Computed values

formula  symmetry  system  experimental value  theory  theoretical band gap [eV]
FeNb5B2  #140  -  -  r²SCAN  0.0
hexagonal diamond silicon  #194  -  band gap = 1.2 eV (4-layer polytype, optical transmission)  B3LYP  1.7
BiAcOS2  #12  -  -  HSE06  1.5
triclinic bismuth tantalate  -  -  band gap = 3.06 eV (powder, UV-vis diffuse reflectance)  HSE06  4.3
InHgY3Cl12  #8  -  -  r2SCAN+rVV10  0.8
YNiI  P-3m1  -  -  HSE06  0.0
Ga2PdS4  #12  -  -  HSE06  1.4
calcium chloride(111) surface  #225  3.8 Å slab  bulk CaCl2 (Pnnm): band gap = 10.5 eV (single crystal, XPS and quantum yield)  HSE06@PBE  6.3